First-principles data

AcPO4 in Cmcm, no. 63 by DFT-HSE06 => theoretical band gap Eg 7.07 eV
AlBN2 (11-20) in P3m1, no. 156, thickness t = 7.1 Å by PBE0@PBE => theoretical band gap Eg 4.02 eV
Li4Cu2NiO5 in C2/m by DFT-r2SCAN => theoretical band gap Eg 1.23 eV
In4TeSe2S in Fmm2, no. 42, -1% (001) biaxial strain by LAK => theoretical band gap Eg 0.32 eV
MnRuVO6 in P312, no. 149 by r2SCAN+U => theoretical band gap Eg 0.00 eV
fluorite-type BaBr2 in Fm-3m by DFT-r2SCAN => theoretical band gap Eg 5.21 eV
Lu3H2O3F in P4_2mc, no. 105 by DFT-HSE06 => theoretical band gap Eg 5.04 eV
Na2O in Fm-3m, no. 225 by DFT-PBE => theoretical band gap Eg 1.86 eV
tetragonal TiH2, under an applied pressure of 12 GPa by AM05 => theoretical band gap Eg 0.00 eV [lab value: TiH2 (Fm-3m) at ambient pressure: band gap 0 eV (metallic, no gap)]
TlCaCl3 in Pnma, no. 62 by DD-RSH-CAM with spin-orbit coupling => theoretical band gap Eg 6.37 eV
brucite MgH2O2 in P-3m1, +3% biaxial strain in the (0001) plane by GW (G₀W₀@LDA) => theoretical band gap Eg 7.29 eV
KBiO2 in C2/c by r2SCAN+rVV10 => theoretical band gap Eg 2.02 eV